formula, symmetry, system, method, remark, result, experiment
Ru₂HfSi, Fm-3m, -, r2SCAN + SOC, "The undoped crystal's own electrons and holes change the coefficient by 10 μV/K or more up to 10¹⁹ per cm³ at 600 K and up to 10¹⁹ at 900 K, and the second set's often at heavier doping and lower temperature too. Those values hang on the gap, and on giving electrons and holes the same relaxation time. HSE06 gives these bands a gap of 0.80 eV", undoped Seebeck coefficient (300 K) 261 μV/K; undoped Seebeck coefficient (600 K) 136 μV/K; undoped Seebeck coefficient (900 K) 106 μV/K, -
SnTiF₆, C2/c, "point defect Hᵢ[0], supercell size: 48 atoms", r2SCAN+D3(BJ), -, net spin moment of the cell 1 μB; largest spin moment on one atom 0.376 μB, -
Nb4CuSn, I422, -, HISS, -, volume 17.6 Å³/atom, -
YCuSi, P6₃/mmc, -, DFT-r2SCAN, -, volume 18.6 Å³/atom, volume = 18.49 Å³/atom (diffraction)
MgInBi, F-43m, "point defect Bi_{In}[0], supercell size: 24 atoms", DFT-r2SCAN, -, mean outward shift of the defect site's first shell of neighbours 0.023 Å; largest shift of a host atom 0.023 Å, -
"a-C:H (78 at.% C and 22 at.% H, ρ = 1.914 g/cm³)", -, -, r2SCAN+rVV10, a learned potential made the glass; this method failed its lab check; its conductivities tend to be low, Allen-Feldman thermal conductivity (600 K) 1.96 W/(m K), -
a-HfO₂, -, "point defect C_{Hf}, average over sites", DFT-HSE06, this method failed its lab check; a learned potential made the glass, transition level above valence band (0/-1) 4.60 eV; transition level below conduction band (0/-1) 1.02 eV; transition level above valence band (-1/-2) 3.11 eV; transition level below conduction band (-1/-2) 2.51 eV; transition level above valence band (0/-2) 3.85 eV; transition level below conduction band (0/-2) 1.77 eV, -
tetragonal TiAl₃(112)/trigonal BaSb₂O₆(10-11) interface, -, -, r2SCAN+rVV10, -, shortest distance across 1.83 Å; interface dipole 0.315 eV, -
foordite SnNb₂O₆(100)/hexagonal InGaO₃(0001) junction, -, -, r2SCAN+rVV10 with HSE06 band edges, -, valence offset (film less substrate) 2.06 eV; conduction offset (film less substrate) 1.24 eV, -
"P6/mmm HfB2(10-11) on P-3m1 SrMg2As2(0001), fit 2", -, -, r2SCAN+rVV10, -, shortest distance across 2.23 Å; interface dipole 1.43 eV, -
Y₃IrO₆, R-3, T/K = 300, DFT-r2SCAN, -, median free path (heat carriers) 68 nm; median speed (heat carriers) 2.9 km/s; median lifetime (heat carriers) 21 ps, -
Ca₂La₆CoRu, Fm-3m, -, DFT-r2SCAN, -, log moment slope with log volume 11.6; hydrostatic bulk modulus 33.7 GPa, -